Calculated properties

Calculations on K3Re2OBr10 in I422, #97 with r2SCAN+rVV10 yield an E_hull of 42 meV atom⁻¹, a cohesion energy of 3.40 eV per atom, a mass density of 4.63 g/cm³ and a formation energy per atom including spin-orbit coupling of -1.124 eV per atom. Calculations on Sr8GaRh3O16 in I-42m with r2SCAN yield a maximum sphere-projected spin moment of 0.83 μB. With r2SCAN, we obtain for the (100) surface of SrMnO3 in Pm-3m (remark: may be polar) a surface energy γ of 1.34 J/m2. Measurements on FeSi (P213) find a density of 6.1 g/cm³ and a bulk modulus of 178 GPa (X-ray diffraction in a diamond anvil cell). With r2SCAN, we obtain for ε-FeSi a zero-point lattice expansion ΔV/V of 0.64 % of volume, a volume V at T = 300 K of 11.09 Å³/atom, a crystal density (300 K) of 6.28 g/cm³, a static-lattice bulk modulus of 192 GPa, a bulk modulus of elasticity at 0 K of 187 GPa and a bulk modulus of elasticity at 300 K of 184 GPa. With HSE06, we obtain for Li3PmTb2Se6 in C2/m, #12 (remark: 4f levels left out) a calculated minimum direct energy gap of 2.83 eV. Calculations on Ba6Ga5O in R-3c, #167 with r2SCAN (remark: metallic, and in good metals electrons carry most of the heat) yield a bulk modulus divided by modulus of rigidity of 1.75, a vl of 3.28 km/s, a transverse speed of sound of 1.87 km/s, a vm of 2.08 km/s, a Debye temperature θD of 197 K and a glass limit of κ_lat of 0.39 W m⁻¹ K⁻¹. Calculations on Sn2PbSiO8 in Cmmm, #65 with r2SCAN+rVV10 yield an electron effective mass of 0.20 mₑ. Calculations on MoO2F2 in Cmcm, #63 (at 300 K) with r2SCAN+rVV10 yield a wavenumber below which modes carry 50% of the heat in a polycrystal with 100 nm grains of 113 cm^-1 and a wavenumber below which modes carry 90% of the heat in a polycrystal with 100 nm grains of 680 cm^-1. Calculations on IrSn3S in C2/c, #15 with r2SCAN shifted to the HSE06 gap yield a long-wavelength refractive index of 4.33, a clamped-ion dielectric permittivity ε(∞) of 18.8, an index of refraction n for 589 nm light of 4.63, a Δn (long-wavelength limit) of 0.489, a birefringence at 589 nm of 0.836 and an optical absorption edge at 1 μm⁻¹ (direct transitions only) of 0.95 eV. With HSE06+SOC, we obtain for electrons as charge carriers in AgHg2InS4 in I-42m, #121 a thermopower at 600 K for a doping level of 1e+18 cm⁻³ of -306 μV K⁻¹, a thermopower at 600 K for a doping level of 1e+19 cm⁻³ of -135 μV K⁻¹ and a thermopower at 600 K for a doping level of 1e+20 cm⁻³ of -44 μV K⁻¹. With r2SCAN+rVV10 with HSE06 band edges, we obtain for P21/c HfO2(11-1) on P2/c YTaO4(11-1) a valence band offset (HfO2 relative to YTaO4) of 0.57 eV and a conduction band offset (HfO2 relative to YTaO4) of 0.60 eV. Calculations on CuAuGa2S4 in I-4, #82 with r2SCAN yield a vibrational frequency with the highest IR intensity of 313 cm^-1, an intensity of the strongest infrared line of 785 km/mol, a ΣI_IR of 2244 km/mol and a highest polar LO phonon frequency of 389 cm^-1. Calculations on Ca3Mg2Cu7 in R-3m, #166 with r2SCAN yield a width of the hyperbolic region of 0.00 eV and a mean interband ε″ (800–2500 nm) of 41. With r2SCAN+U+rVV10, we obtain for the (013) surface of MnMoTeO6 in P21212 (ending in half a plane of O over half a plane of Te, O (out of MnO2), half a plane of O, Mo, half a plane of O, half a plane of O, half a plane of O, MnO (out of MnO2), half a plane of Te, MnO2, half a plane of O and Mo) an O surface-atom displacement along the outward normal, referenced to the slab center of -0.18 Å. Calculations on LaY2Ga in P4/mmm, #123 with r2SCAN (remark: metallic, and in good metals electrons carry most of the heat) yield a bulk modulus divided by modulus of rigidity of 1.51, a vl of 3.90 km/s, a transverse speed of sound of 2.31 km/s, a vm of 2.56 km/s, a Debye temperature θD of 248 K and a glass limit of κ_lat of 0.50 W m⁻¹ K⁻¹. With r2SCAN+U, we obtain for NiV3O8 in C2, #5 a bulk modulus divided by modulus of rigidity of 0.21, a vl of 2.44 km/s, a transverse speed of sound of 1.97 km/s, a vm of 2.08 km/s, a Debye temperature θD of 231 K and a glass limit of κ_lat of 0.49 W m⁻¹ K⁻¹. Calculations on CdHgSnGeAs4 in I-4, #82 with PET-MAD-S 1.6 (machine-learned potential) yield an isotropic shear modulus μ (Hill approximation) of 25.92 GPa, a Young's modulus (Voigt–Reuss–Hill average) of 67.77 GPa, a highest Γ-point phonon frequency of the simulation cell of 254.2 cm^-1, an alloy formation enthalpy from the I-42m parent compounds Cd2SnGeAs4 and Hg2SnGeAs4 of -0.623 meV atom⁻¹, a VRH Poisson's ratio of 0.307 and a longitudinal wave velocity of the polycrystalline aggregate of 3.875 km/s. Calculations on Fr2YAgI6 in Fm-3m, #225 with r2SCAN+rVV10 yield an electron effective mass of 0.42 mₑ. Calculations on tin-119 Mössbauer spectra of In3Sn in C2/m, #12 with r2SCAN yield a Sn isomer shift relative to CaSnO3 or SnO2 of 2.87 mm/s, an electric quadrupole splitting at the tin nucleus of -0.25 mm/s, an electric field gradient (EFG) Vzz at tin nuclei of 3.05 ×10²¹ V/m² and an electric field gradient asymmetry η at the tin nucleus of 0.22. Calculations on WSeS in P-3m1 with HSE06 yield a clamped-ion dielectric permittivity ε(∞) of 10.8, a refractive index of 3.29, an optical birefringence of 1.298, a normal-incidence reflectance below the band gap of 0.285 and an electronic polarizability αe of 10.6 Å³ per formula unit. With r2SCAN, we obtain for ScAu in P21/m an average Bader charge of Sc of 1.65 e and an average Bader charge of Au of -1.65 e. Calculations on a Fe (111)/rhombohedral Al2O3 (0001) junction with r2SCAN+rVV10 yield a shortest interatomic distance across the interface of 2.14 Å and a potential step due to the interface dipole of 1.02 eV. Calculations on non-crystalline Se53As21In17Te9 with r2SCAN+rVV10 (remark: a learned potential made the glass; this method failed its lab check; its conductivities tend to be low) yield a κAF at 100 K of 0.148 W m⁻¹ K⁻¹, a κAF at 150 K of 0.157 W m⁻¹ K⁻¹, a κAF at 200 K of 0.161 W m⁻¹ K⁻¹, a κAF at 250 K of 0.162 W m⁻¹ K⁻¹, a κAF at 400 K of 0.165 W m⁻¹ K⁻¹ and a κAF at 500 K of 0.165 W m⁻¹ K⁻¹. Calculations on Cs2TiSe2S in P-1, #2 with HSE06 yield a calculated minimum direct energy gap of 2.22 eV and a bandgap calculated with spin–orbit coupling (SOC) of 2.20 eV.